First-principles data

ZrSrSeO₆ (P312, no. 149)
functional: r2SCAN
V/N: 14.0 Å³/atom

Ba₅GeSb₂ (Pnma, no. 62)
functional: r2SCAN+rVV10
V/N: 40.6 Å³/atom

GaSbO3 (Pnma)
functional: HSE06+D3
V/N: 13.0 Å³/atom

SnSi₂ (Imma, no. 74), at 1 gigapascals
functional: mBEEF
V/N: 23.8 Å³/atom

SnHgSe (P3m1, no. 156)
functional: PBEsol
V/N: 26.4 Å³/atom

monoclinic cadmium metasilicate
functional: HSEsol
V/N: 12.4 Å³/atom
experiment: volume = 12.62 Å³/atom (293 K, diffraction)

RaRhCuH6 (P-6m2)
functional: r2SCAN
V/N: 11.6 Å³/atom

ordered Cd₀.₅Zn₀.₅S₀.₅Se₀.₅ (P6₃mc, no. 186)
functional: WC
V/N: 23.6 Å³/atom

Li₆MnFe₃P₆O₂₄ (P1, no. 1)
functional: r2SCAN+U
V/N: 11.1 Å³/atom

Cr₂MnO₈ (Pnnm, no. 58)
functional: r2SCAN+U
V/N: 13.4 Å³/atom

Cu₄Sc₂As₅ (I4/mmm, no. 139)
functional: r2SCAN
V/N: 16.4 Å³/atom

BaSrCa2Zn4Ge4 (C2/m)
functional: LDA
V/N: 22.1 Å³/atom

CsAgPo (P4/nmm)
functional: PBEsol
V/N: 36.4 Å³/atom

Ga₂InLa₈ (Immm, no. 71)
functional: r2SCAN
V/N: 31.3 Å³/atom

Ni₇La₃B₂ (R-3m, no. 166)
functional: r2SCAN
V/N: 14.1 Å³/atom

CrPd6Cu2 (C2/m)
functional: r2SCAN
V/N: 14.1 Å³/atom